Computed values

Task: estimate the DFT (PBEsol) result for ZnCdMg2S4 (Amm2, orthorhombic).
Answer: ΔHf -1.06 eV/atom

Task: estimate the HSE06 hybrid DFT result for InUI6 (R-3).
Answer: computed smallest valence-to-conduction band separation at the same k-point 1.09 eV

Q: What does r²SCAN+rVV10 give for C8H16N4S2 (C2/c, monoclinic)?
A: The energy above the hull (EAH) is 175 meV/atom, the cohesion energy is 4.25 eV/atom and the ρ is 1.42 g/cm3.

Task: estimate the rev-vdW-DF2 result for IrLiRb2Br6 (P-3m1, trigonal) ((11-20)-plane biaxial strain: +1.2%).
Answer: volume per atom 30.3 Å^3/atom

Task: estimate the rev-vdW-DF2 result for Ru5Ge2Si3 (P4/mmm).
Answer: average DOS within approximately ±0.2 eV of the Fermi level 0.153 states/eV per atom

Task: estimate the r2SCAN meta-GGA result for CuPt2Pd2 (Immm, orthorhombic).
Answer: ρλ along the worst axis 15.4 ×10⁻¹⁶ Ω m² and spin polarization of the current 18 %

Q: What does r²SCAN+rVV10 give for Ba2InCmTe5 (Cmc2_1, orthorhombic)?
A: The computed band gap in the presence of spin-orbit coupling is 0.78 eV.

Task: estimate the r²SCAN + SOC result for holes in AlSbO4 (Cmmm).
Answer: (S²σ/τ)_max at room temperature 4.7 ×10¹⁰ W/(m K² s), (S²σ/τ)_max at T = 600 K 13 ×10¹⁰ W/(m K² s) and (S²σ/τ)_max at T = 900 K 23 ×10¹⁰ W/(m K² s)

Task: estimate the r²SCAN+rVV10 shifted to the HSE06 gap result for MnCs2P2Se6 (P2_1/c, monoclinic).
Answer: computed energy difference ΔE (absorption onset minus band gap) 0.11 eV, direct absorption edge (α = 10 μm⁻¹) 3.70 eV, optical absorption coefficient for vertical transitions at a wavelength of 589 nm 0.00 per μm and theoretical maximum power conversion efficiency of a 0.5 μm thick solar cell from direct absorption 6.6 %

Q: What does HSE06 + SOC give for electrons in YRbS2 (R-3m, rhombohedral)?
A: The S (300 K, doping 1e+18 cm⁻³) is -531 μV/K, the S (300 K, doping 1e+19 cm⁻³) is -334 μV/K, the S (300 K, doping 1e+20 cm⁻³) is -153 μV/K and the S (300 K, doping 1e+21 cm⁻³) is -41 μV/K.

Q: What does r2SCAN meta-GGA give for Ca5LaZn6 (Cmmm)?
A: The plasma frequency is 3.81 eV, the √⟨v_F²⟩ is 4.71 ×10⁵ m/s, the ρλ is 17.0 ×10⁻¹⁶ Ω m², the minimum plasma frequency is 3.64 eV, the ħω_p (max) is 4.01 eV and the ρ × λ (best axis) is 15.1 ×10⁻¹⁶ Ω m².

Task: estimate the r2SCAN meta-GGA result for K2LiZnF6 (Fm-3m).
Answer: imaginary dielectric function ε2 (interband only) at 0.5 eV 1.4, imaginary dielectric function ε2 (interband only) at 0.75 eV 1.2, imaginary dielectric function ε2 (interband only) at 1 eV 6.4, imaginary dielectric function ε2 (interband only) at 1.25 eV 2.7, imaginary dielectric function ε2 (interband only) at 1.5 eV 0.60 and imaginary dielectric function ε2 (interband only) at 2 eV 0.05

Q: What does r²SCAN+U give for NaMn3V4O12 (C2/m)?
A: The optical reflectivity R at 450 nm is 18 %, the optical reflectivity R at 550 nm is 13 %, the optical reflectivity R at 633 nm is 21 % and the optical reflectivity R at 650 nm is 23 %.

Q: What does r2SCAN meta-GGA give for K2GeTe3O12 (R-3m)?
A: The energy above the hull (EAH) is 0.0 meV/atom, the cohesion energy is 4.00 eV/atom, the ρ is 4.86 g/cm3 and the formation enthalpy with spin-orbit coupling is -1.403 eV/atom.

Task: estimate the r2SCAN meta-GGA result for Y2PtN2 (I4/mmm).
Answer: average partial charge on yttrium by Bader partitioning 1.96 e, average partial charge on platinum by Bader partitioning -0.50 e and average partial charge on nitrogen by Bader partitioning -1.71 e

Q: What does r2SCAN meta-GGA give for AlZn3Pt2Li2 (P-4m2, tetragonal)?
A: The volume per atom is 13.8 Å^3/atom.

Task: estimate the r2SCAN meta-GGA result for MnCuTlS3 (P2_1/m, monoclinic).
Answer: nearest-neighbour Cu–S distance 2.28 Å, nearest-neighbour Mn–S distance 2.37 Å and nearest-neighbour Tl–S distance 3.18 Å

Q: What does r2SCAN meta-GGA give for ordered YSe0.75S0.25 (Pm-3m, cubic)?
A: The D(EF) is 0.49 per eV per atom.

Q: What does r2SCAN meta-GGA give for AlGa3Sc3 (C2/m, monoclinic)?
A: The nearest-neighbour Ga–Al distance is 2.49 Å, the closest Ga–Ga contact distance is 2.50 Å and the nearest-neighbour Sc–Ga distance is 2.84 Å.

Q: What does r²SCAN's bands fitted to HSE06's (with spin-orbit coupling) give for MgBa3Te2S3 (P-62m, hexagonal) (temperature: 600, bands: hse06, carriers: electrons, doping: 19)?
A: The Eg used (HSE06+SOC) is 0.64 eV.

Task: estimate the the study of a defect (r²SCAN, against HSE06's band edges) result for Sb on Si's site in CdZnSi2As4 (I-4).
Answer: ΔEf of the defect at midgap under optimal growth conditions for its formation 0.86 eV and ΔHf of the defect at EF = E_VBM + Eg/2 on its energetically preferred site, in its most favorable growth limit 0.86 eV

Task: estimate the r²SCAN+rVV10 result for C18H16 (C2/c, monoclinic).
Answer: valence-band separation Ev1 − Ev2 0.00 eV

Task: estimate the r2SCAN meta-GGA result for SnCuDy3Se7 (P6_3, hexagonal) (at T = 300 K).
Answer: 100 × F_cubic/F_harmonic at classical thermal displacements 19, four-phonon share of heat-carrying phonon scattering in per cent 14 and Wigner coherence term as a percentage of total κL 26

Task: estimate the r²SCAN+U+rVV10 result for AcFe2I8 (Cm).
Answer: AFM–PM transition temperature TN 24 K, magnetic transition temperature from mean-field theory (MFT) 39 K, ΘCW -48 K, total magnon bandwidth W_mag 5.2 meV, spin-wave velocity along the fastest direction 2.6 km/s and lowest magnon propagation speed 1.8 km/s

Task: estimate the r2SCAN meta-GGA result for RuBa3NaO6 (R-3c, rhombohedral) (at T = 600 K).
Answer: lattice thermal conductivity along the a axis 2.1 W/mK, lattice thermal conductivity κl in the b direction 2.1 W/mK and phonon thermal conductivity parallel to c 2.3 W/mK

Task: estimate the r2SCAN meta-GGA result for Mg2SbN (P6_3/mmc, hexagonal).
Answer: B0 80 GPa

Q: What does DFT (PBEsol) give for LuCo3B2 (P6/mmm)?
A: The magnetization M is 0.00 μB/atom.

Q: What does DFT (PBEsol) give for stannite CZGSe?
A: The volume per atom is 21.4 Å^3/atom.
When Cu2ZnGeSe4 (I-42m) is measured, the volume is 21.73 Å³/atom (diffraction).

Task: estimate the r²SCAN+U result for VZrO4 (P2/c, monoclinic) (at T = 600 K).
Answer: lattice thermal conductivity along the a axis 4.9 W/mK, lattice thermal conductivity κl in the b direction 3.4 W/mK and phonon thermal conductivity parallel to c 5.3 W/mK

Q: What does DFT-LDA give for a sheet of Ga2TeSe (P63mc) (2 layers)?
A: The directionally averaged hole effective mass (harmonic mean) is 1.621 m₀.

Task: estimate the r2SCAN meta-GGA result for GaZr5Sb2 (I4/mcm, tetragonal).
Answer: volume per atom 21.4 Å^3/atom

Task: estimate the r2SCAN meta-GGA result for Co2Fe3V (C2/m, monoclinic).
Answer: Js 1.74 T and spin polarisation at the Fermi level -2 %